Calculated properties

Compound & Symmetry & Case & lab value & Theory & Remark & Result \\
\hline
Y$_2$MgGeO$_6$ & R$\bar{3}$ & - & - & hybrid DFT (HSE06) & - & theoretical minimum direct band gap 6.747 eV \\
Na3ScCl6 & R3 & in the Na3LuCl6 lattice & - & r2SCAN0 & - & theoretical minimum direct band gap 6.930 eV \\
PbGe3Te4 & R3m & at 2 GPa & - & DFT (r2SCAN) & - & theoretical minimum direct band gap 0.717 eV \\
Cs2SnF6 & Fm-3m & - & - & HSE06@PBE & - & theoretical minimum direct band gap 8.127 eV \\
Se$_2$Te & C2 & - & - & M06-SX & - & theoretical minimum direct band gap 1.648 eV \\
C$_4$H$_5$BrN$_2$O & P$\bar{1}$ & -2% equibiaxial strain in (001) & - & r2SCANh & - & theoretical minimum direct band gap 4.974 eV \\
LuSbO$_4$ & I4$_1$/amd & - & - & hybrid DFT (HSE06) & doubtful: two programs disagree under PBEsol & theoretical minimum direct band gap 4.192 eV \\
lead oxalate & C2/c & - & - & hybrid DFT (HSE06) & - & theoretical minimum direct band gap 4.331 eV \\
AuSbS$_2$ & Pnma & at p = 3 GPa & - & evGW@r2SCAN & - & theoretical minimum direct band gap 1.365 eV; median optical transition energy 3.712 eV \\
ordered GeS$_{1.5}$Se$_{0.5}$ & Cm & - & - & HSE06+D3(BJ) & - & theoretical minimum direct band gap 2.863 eV \\
ordered Hg$_{0.5}$Zn$_{0.5}$S$_{0.5}$Se$_{0.5}$ & P6$_3$mc & - & - & N12-SX & - & theoretical minimum direct band gap 1.253 eV \\
indium niobate & Cmmm & - & - & DFT (LDA) & - & theoretical minimum direct band gap 2.066 eV \\
LaCu2InO4 & P-3m1 & (11-20) surface, 9.0 Å film & - & r2SCAN+rVV10 & - & theoretical minimum direct band gap 0.880 eV \\
ScNaO$_2$ & R$\bar{3}$m & at the lattice parameters of NaYbO$_2$ & - & MVS & - & theoretical minimum direct band gap 5.191 eV \\
ScVO4 & P2/c & at 12 GPa & ScVO4 (I41/amd) at ambient pressure: optical gap 3.49 eV (77 K, lowest band of the luminescence excitation spectrum) & hybrid DFT (HSE06) & - & theoretical minimum direct band gap 3.659 eV \\
MgZn3O4 & P-4m2 & - & Mg0.25Zn0.75O (alloy, wurtzite, P63mc): band gap 3.8 eV (film, 300 K, optical absorption) & r2SCANh & - & theoretical minimum direct band gap 2.591 eV \\
ordered Ga$_{0.6}$Al$_{0.4}$P$_{0.2}$As$_{0.8}$ & R3m & - & - & PBEsol0 & - & theoretical minimum direct band gap 2.652 eV \\
C5H5Br2N & Pca21 & at 4.5 GPa & - & HSE06+D3(BJ) & - & theoretical minimum direct band gap 3.137 eV \\
GaAuBrI$_3$ & P1 & two-dimensional (2D) nanosheet, 2 monolayers & - & HSE06+D3(BJ) & - & theoretical minimum direct band gap 2.882 eV \\
Al$_2$Na$_2$As$_3$ & P2$_1$/c & under biaxial strain of +2.4% in the (010) plane, other dimensions fixed & - & DFT (r2SCAN) & - & theoretical minimum direct band gap 1.556 eV \\
Sn$_2$Pb$_3$SeTe$_4$ & I4mm & - & - & optB88-vdW & - & theoretical minimum direct band gap 0.346 eV \\
C$_6$HF$_5$O & Cc & - & - & DFT (LDA) & - & theoretical minimum direct band gap 3.576 eV \\
pyrite-type PtP2 & Pa-3 & - & - & DFT-PBEsol & - & theoretical minimum direct band gap 1.553 eV \\
strontium hexafluoroplumbate & R$\bar{3}$ & - & - & hybrid DFT (HSE06) & - & theoretical minimum direct band gap 5.048 eV \\